[r²SCAN+SOC] rhombohedral Br6 Ca1 In2 Pb1 in R3: formation enthalpy = -1.37 eV atom⁻¹
[r2SCAN meta-GGA] ErPtSn in P-62m: imaginary part of the dielectric constant due to interband transitions at 3 eV = 17, imaginary part of the dielectric constant due to interband transitions at 5 eV = 8.3
[r²SCAN+rVV10] LaH2(111)/Zr3Al3C5(0001) interface: ideal work of separation (W_sep) = 1.87 J m-2, minimum distance across the interface d_min = 1.86 Å, work function of LaH2 minus that of Zr3Al3C5 = -1.90 eV
[DFT (PBEsol)] tetragonal lead diselenide (PbSe2) in I4/mcm, +1.5% biaxial strain in the (001) plane: lowest optical phonon frequency at Γ (imaginary shown as negative) = -45.48 cm-1
[optB88-vdW] K3SmAs2S8 in C2/c: atomic volume = 27.3 Å3/atom; vs measured: volume = 27.49 Å³/atom (220 K, diffraction)
[r²SCAN+U] orthorhombic Cr1 F5 K2 O1 in Cmcm: compression modulus = 23 GPa
[r2SCAN meta-GGA] CaSO3 in P21/c: unsigned quadrupole coupling constant (QCC) of S = 35.1 MHz, highest ν_NQR(S) = 17.6 MHz
[DFT (PBEsol)] cubic Hf1 Ir1 Li1 Si1 in F-43m: lowest optical phonon frequency at Γ (imaginary shown as negative) = 176.5 cm-1, mean electronic dielectric constant ε∞ = 15.59, directionally averaged long-wavelength refractive index = 3.948, optical anisotropy Δn (ne − no) = 0.000
[HISS] rhombohedral Br1 Rh1 Te1 in R3m: harmonic mean of the directional hole effective masses = 0.994 m0
[r²SCAN+rVV10] rhombohedral As1 Ca1 La1 Te1 in R3m: vibrational Helmholtz energy A_vib at 50 K = 23 meV/atom, vibrational Helmholtz energy A_vib at 100 K = 17 meV/atom, vibrational Helmholtz energy A_vib at 200 K = -7 meV/atom, vibrational Helmholtz energy A_vib at 298 K = -42 meV/atom, vibrational Helmholtz energy A_vib at 600 K = -195 meV/atom, vibrational Helmholtz energy A_vib at 1000 K = -459 meV/atom
[r²SCAN+SOC] tetragonal Cd1 Zn1 Zr1 in P4/nmm: DOS within ~0.4 eV of EF = 0.497 states/eV per atom
[r²SCAN+rVV10] Cd0.636Mg0.364Se in P63mc, random alloy: formation enthalpy = -0.99 eV atom⁻¹
[r²SCAN+rVV10 with HSE06 band edges] AlGaN2(100) [wurtzite (11-20)]/cubic BN(110): valence band lineup (AlGaN2 measured from BN) = 0.271 eV, conduction band lineup (AlGaN2 measured from BN) = -1.13 eV
[r²SCAN+U] Tl2ZnMnF6 in Fm-3m: energy offset ΔE to the next same-spin valence band = 0.31 eV
[r²SCAN+rVV10] orthorhombic Bi2 Cu1 Se5 Sn1 in Cmc21: stiffness matrix element C44 = 15.2 GPa, stiffness matrix element C55 = 19.3 GPa, stiffness matrix element C66 = 19.5 GPa
[r2SCAN meta-GGA] cubic ordered Mg0.75Hg0.25S in P-43m: ηQ(S) = 0.00, unsigned quadrupole coupling constant (QCC) of S = 9.72 MHz, highest ν_NQR(S) = 4.86 MHz
[r2SCAN meta-GGA] hexagonal bismuth fluoride (BiF3) in P63/mmc, at 5 GPa: strong optical absorption onset E_onset at 10 μm⁻¹ = 6.035 eV, reflectance R at λ = 589 nm = 10.16 %, 589 nm refractive index = 1.936, imaginary refractive index (589 nm) = 0.000, 193 nm refractive index = 2.927, imaginary refractive index (193 nm) = 0.951; vs measured: BiF3 (cubic, Fm-3m) at ambient pressure: refractive index = 1.74 (at 589 nm)
[MACE-MPA-0 (machine-learned potential)] hexagonal iron monosilicide (FeSi) in P6/mmm, on the lattice of FeGe: lowest optical phonon frequency at Γ (imaginary shown as negative) = 52.56 cm-1
[r2SCAN meta-GGA] cubic Mn4 Nb1 Ru1 in F-43m: intraband plasma frequency = 2.19 eV, √⟨v_F²⟩ = 1.63 ×10⁵ m/s, product of resistivity and mean free path = 18.5 ×10⁻¹⁶ Ω m²
[r²SCAN+SOC] orthorhombic Cu2 O3 Si1 in Imm2 (remark: The undoped crystal's own electrons and holes change the coefficient by 10 μV/K or more up to 10¹⁸ per cm³ at 600 K and up to 10¹⁹ at 900 K, and the second set's often at heavier doping and lower temperature too. Those values, of which some even have their sign reversed, hang on the gap, and on giving electrons and holes the same relaxation time. r2SCAN usually makes a gap too narrow. HSE06 gives these bands a gap of 2.34 eV; The holes are so heavy that they may hop rather than move in bands, which the calculation assumes): intrinsic Seebeck coefficient along the a axis at 600 K = -681 uV/K, intrinsic Seebeck coefficient along the a axis at 900 K = -475 uV/K, thermoelectric power of the undoped crystal parallel to the b axis at 600 K = -729 uV/K, thermoelectric power of the undoped crystal parallel to the b axis at 900 K = -507 uV/K, intrinsic Seebeck coefficient along the c axis at 600 K = -583 uV/K, intrinsic Seebeck coefficient along the c axis at 900 K = -420 uV/K
[r2SCAN meta-GGA] rhombohedral Ag3 Ga6 Zn2 in R-3m: per-atom electron population of the occupied Ga(4p) states = 2.3, barycentre of the filled part of the Ga 4p band referenced to the Fermi energy = -4.06 eV
[r2SCAN meta-GGA] tetragonal Fe1 Rh1 Si1 in P4/nmm: G = 73.8 GPa, Young's modulus = 198 GPa, Poisson coefficient = 0.34, ρ = 8.17 g/cm³, bulk modulus = 212 GPa, universal anisotropy = 3.9
[TM] orthorhombic C4 Hf1 Nb1 Ti2 in Cmmm: atomic volume = 10.9 Å3/atom
[r²SCAN+SOC] rhombohedral barium orthoarsenate (Ba3(AsO4)2) in R-3m, holes: Seebeck coefficient at 600 K and a carrier concentration of 1e+18 cm⁻³ = 801 uV/K, Seebeck coefficient at 600 K and a carrier concentration of 1e+19 cm⁻³ = 603 uV/K, Seebeck coefficient at 600 K and a carrier concentration of 1e+20 cm⁻³ = 405 uV/K, Seebeck coefficient at 600 K and a carrier concentration of 1e+21 cm⁻³ = 212 uV/K
[r²SCAN+rVV10] melt-quenched amorphous Ge20S50Sb7Te23 (remark: a learned potential made the glass; this method failed its lab check; its conductivities tend to be low): thermal conductivity at 300 K from Allen-Feldman theory = 0.154 W/(m K), thermal diffusivity at 300 K = 0.123 mm²/s
[r2SCAN meta-GGA] tetragonal Au2 Mn1 Nb1 in P4/mmm: G = 56.0 GPa, Young's modulus = 150 GPa, Poisson coefficient = 0.34, ρ = 13.4 g/cm³, bulk modulus = 151 GPa, universal anisotropy = 0.82
[r2SCAN meta-GGA] Y2Rh in Pnma: unscreened Drude plasma energy = 2.62 eV, lowest principal unscreened plasma frequency = 1.95 eV, lowest volume plasmon energy Ep = 12.13 eV, absorptance averaged over the solar spectrum in the opaque limit = 47 %, visible transmittance T_vis at a film thickness of 10 nm = 26 %, hyperbolic spectral bandwidth Δ(ħω) = 0.00 eV
[r²SCAN+rVV10] Pnma Ni2Si(101) on P-3m1 CaMg2N2(10-11): minimum distance across the interface d_min = 1.78 Å, dipole potential step across the interface = 2.69 eV
[HSE06 hybrid DFT] rhombohedral As2 Li4 Ra1 in R-3m: theoretical band gap = 1.20 eV
[r2SCAN meta-GGA] monoclinic mercurous tungstate (Hg2WO4) in C2/c, (13-1) facet: surface energy σ = 0.34 J m-2
[r²SCAN+rVV10] amorphous Zn53Sn38Ga9 oxide (remark: a learned potential made the glass): mass density = 6.074 g/cm³, Young's modulus = 109.850 GPa, average cation coordination number = 4.988, avg. bond length = 2.021 Å, energy of formation = -1.700 eV atom⁻¹
[r²SCAN+U+rVV10] triclinic Cl6 K1 Mn1 Tl2 in P-1: magnetic moment at the Mn site = 3.75 μB